Calculated properties

compound	space group	system	functional	remark	result	measured
B2C2Mg	#60	temperature: 300	Boltzmann equation in PET-MAD, on a structure that the potential relaxed and DFT didn't	-	mean lattice thermal conductivity at 300 K by the Boltzmann equation in a learned potential 30.06 W/(m K); lattice thermal conductivity in its best direction at 300 K by the Boltzmann equation in a learned potential 40.94 W/(m K); lattice thermal conductivity in its worst direction at 300 K by the Boltzmann equation in a learned potential 10.38 W/(m K); ratio of the best direction's lattice thermal conductivity to the worst's at 300 K by the Boltzmann equation in a learned potential 3.95; mean lattice thermal conductivity with one isotope of each element at 300 K by the Boltzmann equation in a learned potential 33.90 W/(m K); mean width of the phonons, as a share of their frequency, at 300 K by the Boltzmann equation in a learned potential 0.9 %	-
TlPb3Se3F	P3m1	-	rev-vdW-DF2	-	volume 27.6 Å³ per atom	-
TiNiSi	F-43m	+1.2% uniaxial strain along [001]	DFT (PBEsol)	-	calculated smallest direct gap 1.201 eV	-
ThGeS	I4/mmm	-	DFT (r2SCAN)	-	share of sunlight that a flat surface absorbs 52 %; transmittance of daylight through a film 200 nm thick 0.0 %; ratio of the second-greatest to the greatest of the three principal plasma energies 1	-
RbVCl3	P63/mmc	-	LDA (VWN)	-	net moment 0.48 μB per atom	-
HgSe2Zn	#186	-	SevenNet-l3i5+D3(BJ) (machine-learned potential)	-	lowest optical phonon at the zone centre (negative if imaginary) 21.20 cm⁻¹	-
Cs2CuBi	Cmcm	-	HSEsol	-	calculated least direct gap 1.43 eV; density 5.49 g/cm³; energy above competing phases 33 meV/atom	-
PbSb2Te4	R-3m	-	r²SCAN with spin-orbit coupling	-	inversion energy by r2SCAN (negative if inverted) -0.26 eV	-
InSc2N3	Immm	(010) surface, 9.1 Å film	DFT-LDA	-	surface electron affinity 3.38 eV	-
BaHZn	#129	-	r²SCAN+rVV10	-	share of sunlight that a flat surface absorbs 46 %; plasmonic quality −ε1/ε2 at 633 nm 0.57; reflectance at 633 nm 54 %	-
BaCl4Sr	#123	-	DFT (PBEsol)	-	bulk modulus 36 GPa	-
Au2Mn6Pd	#139	-	DFT (r2SCAN)	-	density 9.98 g/cm³; energy above competing phases 12 meV/atom; cohesive energy 3.71 eV/atom; states at Fermi level 0.51 per eV per atom	-
HgIK	#129	-	hybrid DFT (HSE06)	-	volume 57.6 Å³ per atom	-
Pt2GeSi	Pmma	+1% biaxial strain in the (001) plane	DFT (PBE)	-	density of states within about 0.2 eV of the Fermi level 0.181 states/eV per atom	-
AgTa2	#164	-	PET-OMat-S (machine-learned potential)	-	energy of formation 0.38 eV per atom	-
Cu3Ga2O6Sc	#12	-	DFT (PBEsol)	doubtful	hole mass (harmonic mean over directions) 3.999 m_e	-
In2N4ScY	#119	-	DFT (r2SCAN)	-	mean electron mass 0.21 electron masses	-
NiAg2Al	F-43m	-	DFT (PBE)	-	density of states within about 0.2 eV of the Fermi level 0.409 states/eV per atom; mean Fermi velocity 8.616 10⁵ m/s	-
Cl4MoSn	#10	-	DFT-LDA	-	density of states within about 0.2 eV of the Fermi level 0.599 states/eV per atom; spin polarisation near the Fermi level -17.06 %; largest spin moment on one atom 1.091 μB	-
baddeleyite (O2Zr)	-	at a pressure of 12 GPa	HSE06@PBE	-	calculated smallest direct gap 6.163 eV	O2Zr (monoclinic, P21/c) at ambient pressure: smallest direct gap 5.3 eV (electron energy loss spectroscopy)
FeS	#160	-	r²SCAN+rVV10	-	net moment 0.00 μB per atom	-
In2LiRh	#225	-	r²SCAN, for the best-conducting or the mean polarisation	above a zero of ε1 at 2.08 eV that is too damped to count	energy of the lowest plasmon for the best-conducting or the mean polarisation 11.94 eV	-
CdP5Sn3Y	#160	-	DFT (r2SCAN)	-	net moment 0.00 μB per atom	-
NNaZn	#216	-	DFT (r2SCAN)	-	density 4.639 g/cm³; mean distance to the nearest neighbour 2.283 Å; lattice constant a 5.273 Å; mean distance from the Na site to its 4 nearest neighbours 2.283 Å	-